{"formula": "CaCu2Al", "sg": "P63/mmc", "xc": "DFT (r2SCAN)", "remark": "metallic, and in good metals electrons carry most of the heat", "electronic thermal conductivity by Wiedemann Franz at 300 K [W/(m K)]": 110, "bulk over shear modulus": 1.76, "longitudinal sound speed [km/s]": 5.06, "transverse sound speed [km/s]": 2.87, "mean sound speed [km/s]": 3.19, "Debye temperature [K]": 355, "minimum lattice thermal conductivity [W/(m K)]": 0.84}
{"formula": "Rb2MgBr4", "sg": "I4/mmm", "xc": "r2SCAN+rVV10", "electron mass (in the ab plane) [m_e]": 0.34, "electron mass (along c) [m_e]": 0.43}
{"formula": "SrSnSe2", "sg": "Cm", "xc": "AFQMC", "cohesive energy [eV/atom]": 3.978}
{"formula": "Mg16GeTe18", "sg": "P3", "case": "pH: 7", "xc": "a Pourbaix diagram (r2SCAN+rVV10, with tabulated energies of ions and oxides)", "driving force to decompose in water at pH 7 and 1.23 V [eV per atom]": 4.11, "share of its atoms other than O and H that dissolve or leave as gas at pH 7 and 1.23 V [%]": 100, "volume of the solids with oxygen that it turns into at pH 7 and 1.23 V, over its own": 0.0}
{"formula": "ordered Ba0.5Sr0.5CeAs2", "sg": "Imma", "case": "temperature: 300, mass of: Sr, mass: 226.0", "xc": "Boltzmann equation in PET-OMat, on a structure that the potential relaxed and DFT didn't, with Sr's mass set to 226", "share of the lattice thermal conductivity that is tunnelling between modes at 300 K by the Boltzmann equation in a learned potential, with one element's mass changed [%]": 4.53, "share of the heat-carrying phonons' scattering that is by four-phonon collisions at 300 K by the Boltzmann equation in a learned potential, with one element's mass changed [%]": 6.9, "free path beyond which half of the heat is carried at 300 K by the Boltzmann equation in a learned potential, with one element's mass changed [nm]": 31.9, "lattice thermal conductivity along a at 300 K by the Boltzmann equation in a learned potential, with one element's mass changed [W/(m K)]": 3.66, "lattice thermal conductivity along b at 300 K by the Boltzmann equation in a learned potential, with one element's mass changed [W/(m K)]": 3.47, "lattice thermal conductivity along c at 300 K by the Boltzmann equation in a learned potential, with one element's mass changed [W/(m K)]": 3.59}
{"formula": "monoclinic SrBi2O4(100) grown on cubic AlSb(110)", "xc": "r2SCAN+rVV10", "work of separation [J/m²]": 0.807, "shortest distance across [Å]": 1.79, "interface dipole [eV]": -3.00}
{"formula": "amorphous Si36.36N18.18O45.45", "case": "oxygen-on-nitrogen antisite (O(N)), site-averaged, electron reservoir at the VBM and atomic reservoirs of O2 and N2 molecules", "xc": "DFT (r2SCAN)", "remark": "the same calculation in HSE06 failed its lab check in oxides; a learned potential made the glass; a lower structure may be missing", "formation energy (charge +1) [eV]": -3.56, "formation energy (charge 0) [eV]": -1.27, "formation energy (charge -1) [eV]": 1.83}
{"formula": "Fm-3m Au(100) on F-43m AlSb(100), fit 4", "xc": "r2SCAN+rVV10 with HSE06 band edges", "remark": "this method failed a lab check: a barrier's change between two metals on one substrate", "electron barrier [eV]": 1.14, "hole barrier [eV]": 0.419, "experiment": "Au on AlSb: Schottky barrier for electrons = 1.03 eV (300 K, n-type, chemically etched surface, I-V), Schottky barrier for holes = 0.56 eV (p-type)"}
{"formula": "Rb2Zn3PuF12", "sg": "C2/m", "xc": "r2SCAN+U", "volume [Å³ per atom]": 14.9}
{"formula": "CeAu4Zn2", "sg": "I4/mmm", "xc": "DFT (r2SCAN)", "plasma frequency [eV]": 4.34, "rms Fermi velocity [×10⁵ m/s]": 5.35, "resistivity times mean free path [×10⁻¹⁶ Ω m²]": 15.1, "lowest plasma frequency [eV]": 4.15, "highest plasma frequency [eV]": 4.43, "resistivity times mean free path along best axis [×10⁻¹⁶ Ω m²]": 14.9}
{"formula": "LaYRhZn", "sg": "F-43m", "xc": "DFT (r2SCAN)", "bulk modulus [GPa]": 78}
{"formula": "NbOsRh2", "sg": "C2/m", "xc": "PET-OMAD-S (machine-learned potential)", "highest zone-centre vibration of the computed cell [cm⁻¹]": 222.1}
{"formula": "Pb5ZrTi4O15", "sg": "Cmm2", "case": "at 300 K", "xc": "DFT (r2SCAN)", "lattice thermal conductivity [W/(m K)]": 2.4, "isotopically pure lattice thermal conductivity [W/(m K)]": 2.4, "lattice thermal conductivity in 100 nm grains [W/(m K)]": 2.0, "lattice thermal diffusivity [mm²/s]": 0.94, "isochoric heat capacity [MJ/(m³ K)]": 2.52, "heat capacity weighted anharmonic linewidth percent of frequency": 5.3}
{"formula": "CH3Cl3Te", "sg": "P21/c", "xc": "r2SCAN+rVV10", "shear modulus [GPa]": 4.5, "Young's modulus [GPa]": 12.0, "Poisson ratio": 0.33, "density [g/cm³]": 2.81, "hydrostatic bulk modulus [GPa]": 11.9, "universal anisotropy index": 0.93}
{"formula": "Cs2PrErSe4", "sg": "P2/m", "xc": "r2SCAN+rVV10", "hole mass (along a) [m_e]": 0.53, "hole mass (along b) [m_e]": 0.55, "hole mass (normal to the ab plane) [m_e]": 3.4}
{"formula": "sodium metasilicate", "sg": "Cmc21", "xc": "revPBE+D3", "energy of formation [eV per atom]": -2.38, "experiment": "formation enthalpy = -1518 kJ/mol (orthorhombic, 298 K)"}
{"formula": "ordered BeSn0.5Si0.5As2", "sg": "I-4", "case": "n-type conduction", "xc": "HSE06 with spin–orbit coupling", "highest power factor over relaxation time (300 K) [×10¹⁰ W/(m K² s)]": 7.9, "highest power factor over relaxation time (600 K) [×10¹⁰ W/(m K² s)]": 31, "highest power factor over relaxation time (900 K) [×10¹⁰ W/(m K² s)]": 65}
{"formula": "gallium arsenide", "case": "tantalum dopant on a gallium site (Ta(Ga))", "xc": "r2SCAN with HSE06 band edges", "transition level above valence band (+2/+1) [eV]": 0.17, "transition level below conduction band (+2/+1) [eV]": 1.18, "transition level above valence band (+1/0) [eV]": 0.53, "transition level below conduction band (+1/0) [eV]": 0.83}
{"formula": "ZrTeS4", "sg": "P2/m", "xc": "optB88-vdW", "energy of formation [eV per atom]": -1.05}
{"formula": "monoclinic ferrocene (C10H10Fe)", "case": "at a pressure of 2 GPa", "xc": "DD-r2SCANH", "theoretical smallest direct gap [eV]": 6.811}
{"formula": "Ta4Nb2Si3C3", "sg": "C2/c", "xc": "DFT (r2SCAN)", "states at the Fermi level per eV per atom of its element (Ta 5d)": 0.39, "states at the Fermi level per eV per atom of its element (Nb 4d)": 0.46, "states at the Fermi level per eV per atom of its element (Si 3p)": 0.23, "states at the Fermi level per eV per atom of its element (C 2p)": 0.090}
{"formula": "NH4PbI3", "sg": "Pnma", "xc": "r2SCAN+rVV10", "electron density of states mass [m_e]": 1.3, "effective density of conduction states at 300 K [per cm³]": 3.9e+19, "distance to the next conduction band [eV]": 0.00, "hole mass [m_e]": 1.3, "hole density of states mass [m_e]": 2.1, "effective density of valence states at 300 K [per cm³]": 7.8e+19}
{"formula": "Na3PdO4", "sg": "P2/c", "xc": "hybrid DFT (HSE06)", "theoretical least direct gap [eV]": 0.66}
{"formula": "Sr2CuO2Br", "sg": "R-3m", "case": "fluorine dopant on an oxygen site (F(O))", "xc": "r2SCAN with HSE06 band edges", "unpaired electrons (charge +1)": 0.00, "unpaired electrons (charge 0)": 1, "unpaired electrons (charge -1)": 0.00}
{"formula": "RhPt2Au", "sg": "P4/mmm", "xc": "DFT (r2SCAN)", "mean field temperature [K]": 799, "Curie Weiss temperature [K]": 729, "magnon bandwidth [meV]": 925}
{"formula": "Pt2OS", "sg": "P-4m2", "xc": "hybrid DFT (HSE06)", "theoretical least direct gap [eV]": 1.45, "theoretical band gap with spin-orbit coupling [eV]": 1.10, "density [g/cm³]": 11.83, "energy above competing phases [meV/atom]": 79}
{"formula": "Y2ScGe2", "sg": "P4/mbm", "xc": "r2SCAN with the coupling to phonons", "Sommerfeld coefficient γ in r2SCAN [mJ/(mol K²)]": 15.07}
{"formula": "FeNi5", "sg": "Cmmm", "xc": "DFT (r2SCAN)", "energy of formation [eV per atom]": -0.09}
{"formula": "LaGaC", "sg": "C2/m", "xc": "DFT (r2SCAN)", "plasma frequency [eV]": 2.79, "rms Fermi velocity [×10⁵ m/s]": 5.36, "resistivity times mean free path [×10⁻¹⁶ Ω m²]": 35.2, "lowest plasma frequency [eV]": 2.20, "highest plasma frequency [eV]": 3.07, "resistivity times mean free path along best axis [×10⁻¹⁶ Ω m²]": 29.9}
{"formula": "indium monosulfide", "sg": "P31m", "xc": "DFT (r2SCAN)", "volume [Å³ per atom]": 25.8, "experiment": "InS (Pnnm): volume = 23.29 Å³/atom (diffraction)"}
{"formula": "Ca2CoIrN2", "sg": "Pmmm", "xc": "DFT (r2SCAN)", "sizes of spin moments (with spin-orbit coupling, Co) [μB]": 1.47}
{"formula": "magnesium oxide", "case": "boron dopant on a magnesium site next to a lithium dopant on a magnesium site (B(Mg)–Li(Mg))", "xc": "hybrid DFT (HSE06)", "binding energy (positive if they attract) (Fermi level at the valence band's top) [eV]": 0.86, "binding energy (positive if they attract) (Fermi level at mid-gap) [eV]": 1.01, "binding energy (positive if they attract) (between neutral defects) [eV]": 6.32}